Simulation summary

When BaSn5 (P6/mmm) is calculated with PBEsol + SOC, the unscreened plasma frequency is 6.1 eV, the RMS Fermi speed is 0.97 ×10⁶ m/s, the sum of the spin-up and spin-down DOS at the Fermi energy is 0.43 per eV per atom, the total e–ph coupling constant is 0.83, the λtr is 0.83 and the phonon energy at which the cumulative transport electron-phonon coupling reaches half its total is 5.9 meV. In the lab, it shows an electron–phonon coupling constant of 0.65 (single crystal, by McMillan's formula, McMillan equation with mu* = 0.10).

When the (110) surface plane of Hf2RhZn (P4/mmm, no. 123) (4.6 Å slab) is calculated with GGA-PBEsol (remark: doubtful), the electronic DOS in a window of about ±0.2 eV centered on the Fermi energy is 1.344 states/eV per atom.

We ran r2SCAN+SOC on InGa2AlP2As2 (Cm) and found that its ΔEf is -0.49 eV per atom.

When MgCdTe2 (Cm) is calculated with r2SCAN+rVV10 and r2SCAN (remark: signs depend on the cell's orientation), the piezoelectric constant d31 is -1.4 pC/N, the piezoelectric constant d32 is 3.4 pC/N, the piezoelectric constant d33 is -2.1 pC/N and the piezoelectric constant d35 is 3.9 pC/N.

When Hf4ZnC2Bi (P-6m2, no. 187) is calculated with r²SCAN, the intraband plasma frequency is 4.29 eV, the rms Fermi velocity ⟨v_F²⟩^(1/2) is 5.15 ×10⁵ m/s, the product of electrical resistivity ρ and carrier mean free path λ is 15.8 ×10⁻¹⁶ Ω m², the min. plasma freq. is 2.13 eV, the largest principal value of ωp is 5.04 eV and the ρ0λ along the best axis is 12.1 ×10⁻¹⁶ Ω m².

When TiNb3O6 (R-3, no. 148) is calculated with HSE, the calculated lowest direct bandgap is 1.53 eV.

We ran r2SCAN + SOC on mobile electrons in kesterite-type Ag2ZnGeS4 and found that its absolute Seebeck coefficient S(T = 600 K) at doping level N = 1e+18 cm⁻³ is -374 μV K⁻¹, its absolute Seebeck coefficient S(T = 600 K) at doping level N = 1e+19 cm⁻³ is -188 μV K⁻¹ and its absolute Seebeck coefficient S(T = 600 K) at doping level N = 1e+20 cm⁻³ is -62 μV K⁻¹.

We ran MS-B86bl on Ti3RuRh2 (P4/mmm, no. 123) and found that its calculated band gap is 0.00 eV.

When Fm-3m Pt(111)/R-3 BaSnF6(11-20) is calculated with r2SCAN+rVV10, the shortest nearest-neighbor distance across the interface is 2.50 Å and the interfacial dipole shift is 0.366 eV.

We ran r²SCAN on Ti2Mn3Ge (P63/mmc, no. 194) and found that its mass density is 6.51 g/cm3, its energy relative to the most stable decomposition products is 59 meV per atom, its E_coh is 4.11 eV per atom and its N(EF) is 0.58 per eV per atom.

We ran optB88-vdW on Hf3S2SeTe3 (R3, no. 146) (ε_biax = -3% in the (0001) plane, all other strains zero) and found that its electronic DOS in a window of about ±0.2 eV centered on the Fermi energy is 0.266 states/eV per atom.

We ran LDA on Nb2Ru (P-3m1, no. 164) and found that its electronic DOS in a window of about ±0.2 eV centered on the Fermi energy is 0.497 states/eV per atom.